{"compound": "lithium manganese niobium oxide Li₃Mn₂Nb₃O₁₂", "space_group": "No. 146", "method": "r2SCAN meta-GGA", "ρ_calc [g/cm^3]": 4.80, "E_hull (compound itself excluded from the hull) [meV per atom]": 47, "E_coh [eV per atom]": 5.80}
{"compound": "CsBa₂TaW₂O₈N₂", "space_group": "No. 123", "method": "GGA-PBE", "ρ_calc [g/cm^3]": 7.12, "E_hull (compound itself excluded from the hull) [meV per atom]": 85, "E_coh [eV per atom]": 6.25}
{"compound": "hcp Mg", "system": "+3% biaxial strain in the (10-10) plane", "method": "PBE+rVV10L", "volume [Å³ per atom]": 23, "measured": "unstrained Mg (P63/mmc): volume = 23.24 Å³/atom (diffraction)"}
{"compound": "calcium copper oxide Ca₂CuO₃", "space_group": "No. 71", "system": "double counting: following, kelvin: 600", "method": "PBEsol+DMFT at 600 K", "proportion of states on the magnetic ions at that gap's poorer edge [%]": 51}